Computed values

When ScMn2Ga5 (I4/mmm) is calculated with PBEsol+DMFT at 600 K with a fixed double counting, paramagnetic, the band gap of the paramagnetic state from DMFT is 0.0 eV, the largest instantaneous local magnetic moment along one axis from DMFT is 3.21 μ_B and the largest screened local moment along one axis from paramagnetic DMFT is 2.89 μ_B.

We ran r²SCAN+rVV10 on C8N2F4 (P212121) and found that its V/N is 12.5 Å³ per atom. When it is measured, the volume is 13.27 Å³/atom (100 K, diffraction).

We ran r²SCAN+U+rVV10 shifted to the HSE06 gap on TlCrH2Cl8 (P-1) and found that its static index of refraction (electronic only) is 1.94, its ε_inf is 3.76, its refractive index at a wavelength of 589 nm is 2.01, its long-wavelength refractive-index anisotropy is 0.211, its birefringence value (Δn) at λ = 589 nm is 0.235 and its Abbe number (νd) is 16.

When a barium-on-potassium substitution in KHfS2F (P21/m) (under the most favorable growth conditions for the defect) is calculated with r²SCAN with HSE06 band edges (remark: further charges may be stable), the formation energy in the +1 charge state with the Fermi level at the valence band maximum is -2.23 eV.